Computed values

- In3AlAsSb3 (Cm): GGA-PBEsol a 7.739 Å, length of lattice vector b 4.479 Å, unit-cell edge length c 14.84 Å, D_calc 5.321 g/cm3, average nearest-neighbor distance ⟨dNN⟩ 2.695 Å, average nearest-neighbor distance around Al (CN = 4) 2.699 Å
- sodalite-type tetracalcium trialuminate, point defect Sb(Ca), 1 out of 8: r²SCAN a 8.800 Å, average distance from the dopant site to its 4 nearest neighbors 2.360 Å, volumetric strain based on volume per atom 0.171 %
- BaCa4Te5 (C2/m), -1.5% isotropic strain within the (001) plane: GGA-PBEsol a 14.84 Å, length of lattice vector b 4.472 Å, unit-cell edge length c 11.26 Å, D_calc 4.774 g/cm3, average nearest-neighbor distance ⟨dNN⟩ 3.140 Å, shortest Ba nearest-neighbour distance 3.341 Å
- CdZn3S3Se (Cm): HSE a 14.70 Å, length of lattice vector b 3.954 Å, unit-cell edge length c 6.876 Å, D_calc 4.546 g/cm3, average nearest-neighbor distance ⟨dNN⟩ 2.383 Å, conventional unit-cell parameter β 117.8 degrees
- Sc2STe2 (R-3m), -1.6% isotropic strain within the (0001) plane: r2SCAN+rVV10 a 3.864 Å, unit-cell edge length c 29.62 Å, D_calc 4.906 g/cm3, average nearest-neighbor distance ⟨dNN⟩ 2.768 Å, shortest S nearest-neighbour distance 2.742 Å, longest S–neighbour distance in the first coordination sphere 2.742 Å
- Cs2RbInI4 (P2/m): r²SCAN a 9.157 Å, length of lattice vector b 5.291 Å, unit-cell edge length c 9.187 Å
- Cu2SiSe3 (P2_1/c): GGA-PBEsol a 6.338 Å, length of lattice vector b 6.421 Å, unit-cell edge length c 13.38 Å, D_calc 5.404 g/cm3, average nearest-neighbor distance ⟨dNN⟩ 2.329 Å, conventional unit-cell parameter β 117.7 degrees [experiment: Cu2SiSe3 (β, monoclinic, Cc): density = 5.15 g/cm³]
- SnPS3 (P21/c), C substituting for P, 1 in 8: r²SCAN a 6.523 Å, length of lattice vector b 7.549 Å, unit-cell edge length c 11.42 Å, average distance from the dopant site to its 4 nearest neighbors 1.842 Å, volumetric strain based on volume per atom -2.884 %
- ilmenite-type nickel(II) titanate: HSE (remark: not the ground state) a 5.023 Å, unit-cell edge length c 13.79 Å, D_calc 5.113 g/cm3, average nearest-neighbor distance ⟨dNN⟩ 1.896 Å, shortest Ti nearest-neighbour distance 1.857 Å, longest Ti–neighbour distance in the first coordination sphere 2.090 Å [experiment: a = 5.032, c = 13.792 Å (ilmenite), density = 5 g/cm³ (hexagonal, 298 K)]
- Si5C2Sn3 (Cm), uniaxial strain ε = -1% along [010]: r²SCAN a 13.67 Å, length of lattice vector b 3.279 Å, unit-cell edge length c 10.04 Å, D_calc 4.625 g/cm3, average nearest-neighbor distance ⟨dNN⟩ 2.151 Å, shortest Si nearest-neighbour distance 1.814 Å
- Ni3Ge (P6_3/mmc), uniaxial strain ε = -1.2% along [1-100]: r²SCAN a 4.983 Å, unit-cell edge length c 4.052 Å, D_calc 9.402 g/cm3, average nearest-neighbor distance ⟨dNN⟩ 2.482 Å, shortest Ni nearest-neighbour distance 2.480 Å, longest Ni–neighbour distance in the first coordination sphere 2.527 Å
- Sc5In2N7 (C2/m), C2/m order with 38% unlike pairs: r²SCAN a 10.63 Å, length of lattice vector b 3.232 Å, unit-cell edge length c 9.682 Å, D_calc 5.545 g/cm3, average nearest-neighbor distance ⟨dNN⟩ 2.240 Å, conventional unit-cell parameter β 95.71 degrees
- Ni3In2Bi (P-6m2): r²SCAN a 5.313 Å, unit-cell edge length c 4.366 Å
- mullite-type Bi2Fe4O9: LAK a 8.107 Å, length of lattice vector b 8.548 Å, unit-cell edge length c 6.061 Å [experiment: a = 7.905, b = 8.428, c = 6.005 Å (diffraction, on the paper's own axes)]
- TaRuIrCo (Pmmm): r²SCAN a 3.764 Å, length of lattice vector b 3.796 Å, unit-cell edge length c 3.850 Å, D_calc 16.10 g/cm3, average nearest-neighbor distance ⟨dNN⟩ 2.673 Å
- TiMo7 (P4/mmm): r²SCAN a 4.454 Å, unit-cell edge length c 6.318 Å, D_calc 9.533 g/cm3, average nearest-neighbor distance ⟨dNN⟩ 2.728 Å